First-principles data

Task: estimate the r2SCAN meta-GGA result for tetragonal Ti2PdFeZn2In2 [P-4m2] (remark: doubtful).
Answer: lowest optical phonon frequency at Γ (imaginary shown as negative) 36.37 cm⁻¹

Task: estimate the r2SCAN+rVV10 result for monoclinic Y3GeTe2 [C2/m].
Answer: optical dielectric constant (real part, 633 nm) 7.7 and ε″(633 nm) 9.0

Q: What does r2SCAN with HSE06 band edges give for the F vacancy (V(F)) in rhombohedral ZnTiF6 [R-3]?
A: The no. of unpaired electrons for defect charge +1 is 0.00, the no. of unpaired electrons for defect charge 0 is 1 and the no. of unpaired electrons for defect charge -1 is 0.00.

Task: estimate the r2SCAN + SOC result for holes in the valence band of orthorhombic GeB4O7 [Pmn2_1].
Answer: max. power factor/τ (Seebeck magnitude ≥ 100 μV/K, T = 300 K) 7.0 ×10¹⁰ W/(m K² s)

Q: What does r2SCAN shifted to the HSE06 gap give for Rb3La3PuO8 [R-3m]?
A: The refractive index n (λ → ∞) is 1.79, the ε∞ is 3.20, the refractive index at 589 nm is 1.82, the birefringence in the long-wavelength limit is 0.120, the optical birefringence at 589 nm is 0.132 and the Abbe value is 38.

Q: What does r2SCAN meta-GGA give for rhombohedral LaY2Cu2Ga2 [R-3m]?
A: The single-crystal elastic constant C11 is 138 GPa, the single-crystal elastic constant C12 is 40.5 GPa, the single-crystal elastic constant C13 is 42.0 GPa, the single-crystal elastic constant C33 is 67.6 GPa, the single-crystal elastic constant C44 is 33.3 GPa and the single-crystal elastic constant C14 is 7.8 GPa.

Task: estimate the r2SCAN meta-GGA result for TaNb2B4 [Immm].
Answer: optical dielectric constant (real part, 633 nm) -0.24 and ε″(633 nm) 18

Q: What does PET-OMat-S (machine-learned potential) give for InGa3N2As2 [P-4m2]?
A: The Debye temperature ΘD from the average sound velocity is 314.6 K.

Task: estimate the PET-OMat-S (machine-learned potential) result for rhombohedral CsYIn2Br6 [R3] (lattice fixed to that of CsLaIn2Br6).
Answer: lowest optical phonon frequency at Γ (imaginary shown as negative) 24.91 cm⁻¹

Task: estimate the HSE06 + SOC result for the interface of InSb0.6875As0.3125 with Ga0.1875In0.8125Sb, strained to Ga0.1875In0.8125Sb (001) (remark: a layer has next to no gap).
Answer: conduction-band edge of Ga0.1875In0.8125Sb above that of InSb0.6875As0.3125 0.299 eV, valence-band edge of InSb0.6875As0.3125 above that of Ga0.1875In0.8125Sb -0.079 eV, calculated band gap Eg of InSb0.6875As0.3125 -0.133 eV and calculated band gap Eg of Ga0.1875In0.8125Sb 0.087 eV

Task: estimate the r2SCAN+rVV10 result for triclinic C14H18Br2N2Pd [P-1].
Answer: H–C nearest-neighbor distance 1.08 Å, N–C nearest-neighbor distance 1.35 Å, N–Pd nearest-neighbor distance 2.04 Å and Pd–Br nearest-neighbor distance 2.47 Å

Task: estimate the r2SCAN0 result for tetragonal Sr2CuO2Cl2 [I4/mmm].
Answer: calculated band-gap energy 4.33 eV
In the lab, it shows an optical gap of 2.0 eV (roughly, at the peak of the charge-transfer exciton, at an unstated temperature, from the optical absorption spectrum).

Task: estimate the r2SCAN meta-GGA result for a neutral O vacancy in Pb2O(CO3) [P212121] (site 4a at 0.04 0.82 0.07, O-rich).
Answer: ΔEf without atomic relaxation 3.94 eV and change in net magnetic moment 0.0 Bohr magnetons

Task: estimate the rVV10 result for rhombohedral As4Se3 [R-3m] (pressurized to 6 GPa).
Answer: lowest optical phonon frequency at Γ (imaginary shown as negative) 48.70 cm⁻¹

Q: What does PET-OMat-S (machine-learned potential) give for tetragonal BeZnS2 [P-4m2] (+1.5% biaxial strain parallel to (001))?
A: The E(ε) − E(0) is 2.814 meV/atom and the mean biaxial stress (tension positive) is 1.727 GPa.

Q: What does r2SCAN meta-GGA give for monoclinic InTiWN2 [C2/m]?
A: The ρ is 9.37 g cm⁻³, the atomisation energy per atom is 5.85 eV/atom and the DOS(EF) is 0.31 per eV per atom.

Q: What does r2SCAN+rVV10 with HSE06 band edges give for Se vacancy in Zn3Te2Se [Cc]?
A: The (2+/0) CTL above the VBM is 0.83 eV, the (2+/0) CTL below the CBM is 1.40 eV, the (0/2-) CTL above the VBM is 1.56 eV and the (0/2-) CTL below the CBM is 0.67 eV.

Q: What does HSE06 hybrid DFT give for monoclinic KTiO3 [C2/m] (lattice fixed to that of KHfO3) (remark: without LO-TO splitting)?
A: The top zone-centre optical mode is 900 cm⁻¹.

Task: estimate the r2SCAN meta-GGA result for tetragonal Sr2CuAu4Al3 [P-4m2].
Answer: mean atoms-in-molecules (AIM) basin volume for Sr 18.7 Å^3, mean atoms-in-molecules (AIM) basin volume for Cu 15.8 Å^3, mean atoms-in-molecules (AIM) basin volume for Au 31.9 Å^3 and mean atoms-in-molecules (AIM) basin volume for Al 9.9 Å^3

Task: estimate the r2SCAN meta-GGA result for orthorhombic MnAlGe [Pnma] (T/K = 300).
Answer: median free path ℓ of the phonons that carry heat 13 nm, median group velocity of heat-carrying phonons 2.8 km s⁻¹ and thermal-conductivity-weighted median phonon lifetime 4.6 ps

Q: What does r2SCAN meta-GGA give for tetragonal TiMnCo6 [P4/mmm] (+1.5% biaxial strain in (001), no Poisson relaxation) (remark: doubtful)?
A: The density of states within about 0.2 eV of the Fermi energy is 0.654 states/eV per atom, the spin polarisation near the Fermi level is -63.52 % and the largest local spin magnetic moment μ_spin is 3.412 Bohr magnetons.

Q: What does PET-OMat-S (machine-learned potential) give for tetragonal KAg2SbSe4 [I-42m] (remark: without LO-TO splitting)?
A: The top zone-centre optical mode is 228 cm⁻¹.

Q: What does r2SCAN+rVV10 with HSE06 band edges give for N incorporated on the Te sublattice (N(Te)) in monoclinic CdZnTe2 [Cm] (at (0.68, 0, 0.53) on Wyckoff site 2a, growth optimized to form this defect)?
A: The defect formation energy ΔHD,q (q = +1, EF = EV) is 3.69 eV, the defect formation energy ΔHD,q (q = 0, EF = EV) is 2.99 eV and the defect formation energy ΔHD,q (q = -1, EF = EV) is 3.04 eV.

Q: What does r2SCAN meta-GGA give for Au3Ag4 [Immm] (+2.25% uniaxial strain along [100], other dimensions held)?
A: The density of states within about 0.2 eV of the Fermi energy is 0.249 states/eV per atom, the E(ε) − E(0) is 3.980 meV/atom and the σ (uniaxial, tension positive) is 3.228 GPa.

Q: What does r2SCAN+rVV10 with HSE06 band edges give for the Bi vacancy (V(Bi)) in rhombohedral BiSiTe3 [R-3] (remark: further charges may be stable; From another starting structure this defect rearranged the whole cell, so a lower form exists, its energies are upper limits, and its levels may be wrong)?
A: The (2-/3-) CTL above the VBM is 0.15 eV and the (2-/3-) CTL below the CBM is 1.09 eV.

Q: What does r2SCAN+rVV10 give for non-crystalline Se-Te (50 at.% Te, balance Se) (remark: a learned potential made the glass)?
A: The harmonic lattice specific heat CV at 100 K is 0.195 J/(g K), the harmonic lattice specific heat CV at 150 K is 0.217 J/(g K), the harmonic lattice specific heat CV at 200 K is 0.227 J/(g K), the harmonic lattice specific heat CV at 250 K is 0.232 J/(g K), the harmonic lattice specific heat CV at 300 K is 0.235 J/(g K) and the harmonic lattice specific heat CV at 400 K is 0.238 J/(g K).

Q: What does HSE06 hybrid DFT give for the trigonal CuI (0001) surface [P-3m1] (I-terminated, with Cu beneath, from the bulk band edges)?
A: The surface electron affinity is 2.55 eV.
Experiment gives CuI (F-43m) a surface electron affinity of 3 eV.

Task: estimate the r2SCAN meta-GGA result for scheelite-type BaWO4 [I4_1/a].
Answer: κ_lat along the a axis at 300 K from the phonon Boltzmann equation in r2SCAN 2.63 W/mK, r2SCAN lattice thermal conductivity κL in the b direction at 300 K from the phonon Boltzmann equation 2.63 W/mK, c-axis lattice thermal conductivity at 300 K from the Boltzmann transport equation with r2SCAN 2.22 W/mK, r2SCAN BTE mean free path Λ50 at 50% thermal conductivity accumulation at 300 K 20.3 nm, isotopically pure average lattice thermal conductivity at 300 K (r2SCAN, BTE) 2.50 W/mK and four-phonon scattering fraction for heat-carrying modes at 300 K from the Boltzmann transport equation with r2SCAN 9.6 %
Measurements on it find a thermal conductivity of 2.32 W/(m K) (in the basal plane, at 323 K, by the laser flash method, on a single crystal) and a thermal conductivity of 2.256 W/(m K) (single crystal, along c, 323.15 K, laser flash diffusivity with measured specific heat and density).

Task: estimate the r2SCAN+rVV10 result for LaScO3(001) [Pnma] on a Cu2O(110) [Pn-3m] substrate.
Answer: work of separation (WoS) 1.45 J m-2, closest atomic contact across the interface 1.85 Å and dipole-induced potential shift at the interface -1.31 eV

Q: What does r2SCAN meta-GGA give for orthorhombic TmMnSi [Pnma]?
A: The E_f is -0.68 eV/atom.

Task: estimate the r2SCAN+rVV10 result for the (11-20) surface of NaCu5S3 [P6322].
Answer: surface formation energy 0.70 J m-2

Task: estimate the r2SCAN meta-GGA result for La2ScNi9 [R-3m].
Answer: electric field gradient Vzz at La -5.75 ×10²¹ V/m², asymmetry parameter of the electric field gradient at La 0.00, magnitude of CQ(La) 28.6 MHz, La NQR frequency ν_NQR (highest line) 6.13 MHz, electric field gradient Vzz at Sc 4.27 ×10²¹ V/m² and asymmetry parameter of the electric field gradient at Sc 0.00